Compound	Space group	Case	Functional	Remark	Result	expt.
Co(HSeO3)2·2H2O	P21/c	-	r2SCAN+U+rVV10	-	hole mass 14° off the a-axis 3.5 m_0; valence-band hole effective mass at an angle of 14° to the reciprocal axis c* 18 m_0; hole mass along the b-axis 19 m_0	-
Ti3Ir2Ga3	P-62m, hexagonal	-	DFT-r2SCAN	-	ρ (I ∥ a) at room temperature 110 μΩ cm; electrical resistivity along the c axis at room temperature 59 μΩ cm	-
Ca3Cu2Zn2As4	P-3m1	electrons	HSE06 + spin-orbit coupling	-	thermoelectric power at 600 K and a carrier density of 1e+18 cm⁻³ -610 μV/K; thermoelectric power at 600 K and a carrier density of 1e+19 cm⁻³ -446 μV/K; thermoelectric power at 600 K and a carrier density of 1e+20 cm⁻³ -257 μV/K; thermoelectric power at 600 K and a carrier density of 1e+21 cm⁻³ -105 μV/K	-
KAgCO3	Ibca, orthorhombic	-	DFT-r2SCAN	-	V/N 14.3 A^3/atom	volume = 14.58 Å³/atom (293 K, diffraction)
BaCuAl	Pnma, orthorhombic	-	DFT-r2SCAN	-	resistivity–mean free path product along the worst axis 63.0 ×10⁻¹⁶ Ω m²	-
Sr3Mg2Zn7	R-3m	-	DFT-r2SCAN	-	unscreened plasma frequency 4.53 eV; vF,rms 6.33 ×10⁵ m/s; ρ·λ 16.1 ×10⁻¹⁶ Ω m²; lowest free-carrier plasma energy 3.75 eV; largest principal plasma frequency 4.88 eV; resistivity scaling figure of merit ρλ for the best axis 14.6 ×10⁻¹⁶ Ω m²	-
Cs2Rb2KCuBi2	R-3m, rhombohedral	-	TASK	-	computed energy band gap 1.93 eV	-
orthorhombic LaFeO3	Pnma, orthorhombic	calculated at 300 K	r2SCAN+U	-	frequency at which the normalised accumulated lattice thermal conductivity reaches 50% 55 cm^-1; frequency at which the normalised accumulated lattice thermal conductivity reaches 90% 249 cm^-1	-
Ca6Cu3N5	P42mc, tetragonal	-	DFT-r2SCAN	-	electron effective mass in the ab plane 0.89 m_0; effective electron mass in the c direction 0.49 m_0	-
Ti3Fe2Ga3 (10-10)	P-62m, hexagonal	TiGa termination above Ga	DFT-r2SCAN	-	WF 4.04 eV	-
Ti2MnCo	P4/mmm, tetragonal	-	DFT-r2SCAN	-	heat of formation -0.29 eV per atom	-
Ca2NiRhGe2	P-4m2	-	DFT-r2SCAN	-	unsigned quadrupole coupling constant (QCC) of Ge 4.61 MHz; highest Ge NQR frequency 0.710 MHz	-
MgMnTe2	P-4m2, tetragonal	-	r2SCAN+rVV10	-	computed minimum vertical gap between the valence and conduction bands 2.56 eV; bandgap calculated with spin–orbit coupling (SOC) 2.32 eV	-
C7H5Cl3O	P21/c, monoclinic	-	r2SCAN+rVV10	-	E_hull 279 meV atom⁻¹; cohesive energy per atom 4.71 eV per atom; theoretical density 1.77 g/cc	-
Sr2FeCuO4	C2/m, monoclinic	at 4.5 gigapascals	r2SCAN+rVV10	-	largest on-site spin moment 2.595 μ_B	-
Ca3LaMg8	R3m, rhombohedral	-	DFT-r2SCAN	-	total e–ph coupling constant 0.27; percentage of the electron-phonon coupling constant λ from the three lowest branches 28 %; superconducting critical temperature Tc 0.00 K; Tc^aniso 0.00 K; phonon-enhanced Sommerfeld coefficient 22 mJ/(K² mol of formula units); N_↑(EF) + N_↓(EF) 0.62 per eV per atom	-
Hf3ZrTi2N4	Cm, monoclinic	-	r2SCAN-L	-	computed energy band gap 0.00 eV	-
P-4m2 AlGaAs2(001) [zincblende (100)] on F-43m CuBr(100), fit 2	-	-	r2SCAN+rVV10 with HSE06 band edges	not checked against measurements	band offset VBM(AlGaAs2) − VBM(CuBr) 0.04 eV; band offset CBM(AlGaAs2) − CBM(CuBr) -0.40 eV	-
quaternary Heusler MnFeCoSi	-	-	DFT-r2SCAN	-	saturation magnetisation μ_0M_s 1.08 T; spin polarisation P(EF) 98 %	saturation moment per atom = 0.925 μB (quaternary Heusler, Y-type (LiMgPdSn))
Ca4NiSn8	Pmm2, orthorhombic	-	DFT-r2SCAN	-	nearest-neighbour Ni–Sn distance 2.48 angstrom; Sn–Sn nearest-neighbor distance 2.94 angstrom; nearest-neighbour Ca–Sn distance 3.25 angstrom	-
Rb2GeBr5Cl	I4mm, tetragonal	-	r2SCAN+rVV10	-	average Bader charge of Rb 0.87 e; average Bader charge of Ge 1.58 e; average Bader charge of Br -0.54 e; average Bader charge of Cl -0.62 e	-
VCr2Pd9	P4/mmm, tetragonal	-	DFT-r2SCAN	metallic, and in good metals electrons carry most of the heat	K/μ 2.62; longitudinal sound velocity 4.96 km/s; transverse elastic wave velocity vt 2.49 km/s; vm 2.80 km/s; θD 340 K; glass limit of κ_lat 0.92 W m-1 K-1	-
TbCoSn2	P-1	-	DFT-r2SCAN	-	n(Sn 5p) per atom summed over filled states 2.8; DOS-weighted average of E − EF over occupied Sn 5p states -3.08 eV	-
AgCdBeAlS4	Pc	Pd on Ag's site	r2SCAN+rVV10, against HSE06's band edges	-	deepest defect transition level, from the nearer of the VBM and CBM 1.41 eV; depth of the donor charge transition level from the CBM 2.50 eV; acceptor CTL w.r.t. VBM 1.96 eV; classical capture barrier 1.63 eV; acceptor PL peak energy 1.58 eV	-